crystal, space group, case, method, remark, result, experiment
IrAg2Zn3, "Cmmm, orthorhombic", -, r²SCAN, -, electronic density of states N(E_F) with SO coupling 0.24 per eV per atom, -
Ba3MnRu2O9, "P-3m1, trigonal", -, r2SCAN+U, -, principal component of the electric field gradient at the manganese site -0.33 ×10²¹ V/m²; asymmetry parameter η of the Mn EFG tensor 0.00; absolute value of eQV_zz/h at the manganese nucleus 2.60 MHz; highest NQR transition frequency for Mn 0.779 MHz; principal component of the electric field gradient at the ruthenium site -0.57 ×10²¹ V/m²; asymmetry parameter η of the Ru EFG tensor 0.00, -
YScTi, "I4mm, tetragonal", -, rVV10, -, D(E) averaged from about 0.2 eV below to about 0.2 eV above E_F 1.637 states/eV per atom; mean magnitude of the group velocity on the Fermi surface 2.246 10⁵ m/s, -
SrGe2F6, "C2/c, monoclinic", -, r²SCAN, -, energy above the ground-state hull 87 meV atom⁻¹; cohesive energy 4.52 eV atom⁻¹; density 3.40 g/cc, -
La6Zn23Ge, "Fm-3m, cubic", -, r²SCAN, -, Im ε_inter at ħω = 0.5 eV 84; Im ε_inter at ħω = 0.75 eV 55; Im ε_inter at ħω = 1 eV 47; Im ε_inter at ħω = 1.25 eV 41; Im ε_inter at ħω = 1.5 eV 33; Im ε_inter at ħω = 2 eV 30, -
Rb2NaEuF6, "I4/m, tetragonal", 151Eu Mössbauer effect, r²SCAN, -, Eu Mössbauer isomer shift with respect to EuF3 2.6 mm/s, -
Hf5Ru4Co, "P4/mmm, tetragonal", -, r2SCAN+rVV10, -, D(E) averaged from about 0.2 eV below to about 0.2 eV above E_F 0.365 states/eV per atom, -
ZnGaAlO4, "Imma, orthorhombic", "gallium vacancy, at the chemical potential limit most favorable to the defect", r2SCAN with HSE06 band edges, -, ΔE_f(q = -2) with the Fermi energy at the VBM 9.36 eV; ΔE_f(q = -3) with the Fermi energy at the VBM 12.34 eV, -
In6PAs2Sb3, "P1, triclinic", "tin atom occupying an indium lattice site (site 5 of 6), site fraction 1/12", SOGGA, doubtful, substitutional energy 0.4 eV, -
Cd3ZnTe4, "I-42m, tetragonal", hole carriers, r2SCAN with spin–orbit coupling, -, Seebeck coefficient at 600 K and a carrier concentration of 1e+18 cm⁻³ 563 uV/K; Seebeck coefficient at 600 K and a carrier concentration of 1e+19 cm⁻³ 366 uV/K; Seebeck coefficient at 600 K and a carrier concentration of 1e+20 cm⁻³ 181 uV/K; Seebeck coefficient at 600 K and a carrier concentration of 1e+21 cm⁻³ 63 uV/K, -
Gd2HfO5, C2/c, -, r²SCAN, without LO-TO splitting, ω_max(Γ) 713 cm⁻¹, -
Ti3GeO8, Pmmm, -, GW (G0W0@r2SCAN), -, calculated lowest direct bandgap 2.975 eV, -
Ag2Cu2Cl5, P21/m, -, r2SCAN+rVV10, -, CBM effective mass 7.00 m_0, -
cubic NO2, "Im-3, cubic", -, PET-OMat-S+D3(BJ) (machine-learned potential), -, cell volume per atom 14 Å³/atom, "volume 12.94 Å³/atom (100 K, diffraction)"
CuInGeS4, I-4, -, r²SCAN, -, largest linear electro-optic coefficient 5.54 pm/V; (n³r)_max 95.3 pm/V; maximum electro-optic figure of merit n³r/ε (ε along the field) 10.2 pm/V, -
SrAu5Zn, I-4m2, "(100) surface, 10.7 Å film", HSE06, -, work function φ 4.4 eV, -
InGaZrBr6, P-31c, -, r2SCAN+rVV10 shifted to the HSE06 gap, -, "zero-frequency electronic refractive index 2.27; high-frequency dielectric constant 5.14; real part of the complex refractive index at 589 nm 2.62; long-wavelength birefringence 0.166; birefringence at 589 nm 0.377; E_onset (direct absorption, α = 1/μm) 2.34 eV", -
SrNi2As2, I4/mmm, -, r²SCAN, -, G 32.6 GPa; Young's modulus 83.9 GPa; Poisson's ratio ν 0.29; density 6.46 g/cc; bulk modulus of elasticity 58.3 GPa; A_U 2.0, -
chalcopyrite BeSnAs2, -, "(101) facet, terminated by a half layer of As, with Sn beneath, from the bulk band edges", r²SCAN, -, surface electron affinity χ 3.8 eV, -
Ca3In4Al2, "C2/m, monoclinic", -, r²SCAN, -, formation energy per atom -0.4 eV atom⁻¹, -
Ca2Rh2In3, "C2/m, monoclinic", -, r²SCAN, -, principal component of the electric field gradient at the calcium site -3.18 ×10²¹ V/m²; asymmetry parameter η of the Ca EFG tensor 0.15; absolute value of eQV_zz/h at the calcium nucleus 3.14 MHz; highest NQR transition frequency for Ca 0.671 MHz; principal component of the electric field gradient at the rhodium site -8.26 ×10²¹ V/m²; asymmetry parameter η of the Rh EFG tensor 0.57, -
Ti6FeTe2, "P-62m, hexagonal", -, r²SCAN, -, ρλ along the worst axis 59.9 ×10⁻¹⁶ Ω m²; transport spin polarisation 22 %, -
film of P-3m1 ZrTe2 (0001) on P6_3mc BeO (10-10), -, -, r2SCAN+rVV10, -, shortest nearest-neighbour distance across the interface 3.13 angstrom; interface dipole potential 0.09 eV, -
Hf2Al3, P4/m, -, r²SCAN, -, 16 component of the elastic stiffness tensor in Voigt notation -4.6 GPa, -